Calculations on BaAlSiH (P3m1) with r²SCAN yield a mean Bader charge on barium atoms of 1.30 e, a mean Bader charge on aluminum atoms of 1.79 e, a mean Bader charge on silicon atoms of -2.28 e and a mean Bader charge on hydrogen atoms of -0.81 e.
With r2SCAN+rVV10, we obtain for Na$_4$GeTe$_4$ (P$\bar{4}$2$_1$c, No. 114) a bulk modulus K of 20 GPa.
Calculations on PtMg$_2$Ge (P6$_3$/mmc, No. 194) with r²SCAN yield a C$_{abs}$/V of a small sphere in water (400–700 nm) of 15 μm²/μm³ and a C$_{abs}$/V of a small sphere in water (700–1350 nm) of 3.8 μm²/μm³.
With r2SCAN with HSE06 band edges, we obtain for the O$_\text{i}$ defect in pyrochlore-type Zr$_2$La$_2$O$_7$ (in the growth environment that most promotes this defect) an E$_{form}$ at the VBM (q = +2) of 2.68 eV, an E$_{form}$ at the VBM (q = +1) of 2.46 eV, an E$_{form}$ at the VBM (q = 0) of 2.41 eV and an E$_{form}$ at the VBM (q = -2) of 4.89 eV.
With r²SCAN, we obtain for ZnCuP$_2$O$_7$ (P2$_1$/c, No. 14) an E(VB) − E(VB−1) in the spin channel of the valence-band maximum of 0.05 eV.
With r²SCAN, we obtain for Ga$_3$Zr$_5$S (P6$_3$/mcm, No. 193) a ΔE$_f$ of -0.94 eV per atom.
Calculations on Np$_3$AgRb$_2$S$_8$ (P1, No. 1) with r2SCAN+rVV10 yield a N$_V$ (300 K) of 7.1e+19 per cm³, an E(VB) − E(VB−1) in the spin channel of the valence-band maximum of 0.08 eV and an energy distance to the opposite-spin VBM of 0.24 eV.
With r2SCAN with HSE06 band edges, we obtain for interstitial H in SrSnV2O8 (C2/c) a zero-phonon line for hole capture in charge state 0 of 3.59 eV, a Franck–Condon shift for hole capture at charge 0 of 0.96 eV, a mean phonon energy ħω for hole capture at q = 0 of 93 meV, a Huang–Rhys factor (lower bound) for hole capture in the 0 charge state of 10.4, a classical hole capture barrier (q = 0) of 1.80 eV and a PL band maximum ħω_max for radiative capture of a VBM hole in charge state 0 of 2.63 eV.
With r2SCAN+rVV10, we obtain for amorphous Si$_{0.69}$Y$_{0.22}$Al$_{0.09}$O$_x$ (remark: a learned potential made the glass) a ρ of 3.035 g cm⁻³, an E of 81.334 GPa, an average coordination number of the cations of 4.548, a mean bond length of 1.855 angstrom and a ΔE$_f$ of -3.159 eV per atom.
Calculations on Sn$_2$AgCa$_2$ (C2/m, No. 12) with r²SCAN yield a bulk modulus K of 49 GPa.
Calculations on C$_{16}$H$_6$N$_4$O$_4$ (P2$_1$, No. 4) (pressurized to 6 GPa) with rVV10 yield an atomic volume of 8.8 A^3/atom. In experiments on C16H6N4O4 (P21) at ambient pressure, the volume is 10.83 Å³/atom (100 K, diffraction).
With revTPSS, we obtain for Ir$_5$Nb$_3$ (Amm2, No. 38) (remark: doubtful: it includes the strain energy of another functional's geometry) a ΔE$_f$ of -0.49 eV per atom.